DFT results

W2N3 (P63/mmc) | r²SCAN | mass per unit volume 11.80 g/cm3 | cohesion energy 6.25 eV atom⁻¹ | DOS at E_F 0.371 per eV per atom
hexagonal BaPb₂I₃Cl₃ (P-6) | HSE06+D3 | net magnetic moment μ 0.00 μB per atom
trigonal FeCuAl₃ (P3m1) | r²SCAN | width of the hyperbolic energy window 0.00 eV | C*_ab 2 | CIE 1976 lightness (L*) 71 | CIELAB red–green component 0.00 | b* -2 | plasma energy (minimum over polarisation directions) 3.87 eV
monoclinic Nb₂B₂O₇(C₂O₄) (Cm) | r²SCAN | high-frequency relative permittivity 2.69
trigonal HgAs₂ (P-3m1) | r2SCAN+D4 | electron band mass 0.20 mₑ
cubic LiTlGe (F-43m) | vdW-DF-cx | lowest zone-centre optic mode frequency (negative when imaginary) 152.9 cm-1
zinc-blende CdS (F-43m), (110) surface, 10.4 Å film | PBE0@PBE | CBM depth below vacuum 3.76 eV [observed: CdS (P63mc): surface electron affinity = 4.8 eV (single crystal, photoemission)]
orthorhombic NbWS₄ (Pmmn), free-standing 2D crystal, 1L nanosheet | PBE+D3(BJ) | cleaving energy 0.57 J/m2
monoclinic Cs₄Ni₃F₁₂ (P2/m) | r2SCAN+U | atomic volume 17.9 Å³/atom
monoclinic Ca₂CoFeO₆ (P2₁/c) | r2SCAN+U | E(lowest non-FM order) − E(FM) 16.5 meV per magnetic atom
rhombohedral SrReO₃ (R-3c), spins: c | r2SCAN with spin-orbit coupling | r2SCAN+SOC band gap 1.14 eV
cubic KNi₂F₆ (Fm-3m) | r2SCAN+U | mass per unit volume 3.87 g/cm3 | energy relative to competing phases 69 meV per atom | DOS at E_F 0.14 per eV per atom